- rhombohedral LiInSe2 (R-3m): DFT (r2SCAN) r2SCAN gap without the coupling 1.28 eV; vs experiment: LiInSe2 (Pna21): band gap 2.85 eV
- monoclinic Rb2Hf6O13 (C2/m): DFT (r2SCAN) r2SCAN gap without the coupling 5.17 eV
- cubic Fr2RbScF6 (Fm-3m): DFT (r2SCAN) r2SCAN gap without the coupling 7.21 eV
- orthorhombic Sr3PbH2 (Cmcm): DFT (r2SCAN) r2SCAN gap without the coupling 0.40 eV
- trigonal In2SiF6 (P-3m1): DFT (r2SCAN) r2SCAN gap without the coupling 4.23 eV
- LaAgSe2 (R-3m): DFT (r2SCAN) r2SCAN gap without the coupling 2.19 eV
- monoclinic SnSbBS4 (P2_1): DFT (r2SCAN) r2SCAN gap without the coupling 1.82 eV
- M'-YTaO4: DFT (r2SCAN) r2SCAN gap without the coupling 4.59 eV; vs experiment: optical gap 5.1 eV (at an unstated temperature, from absorption and luminescence, on a powder)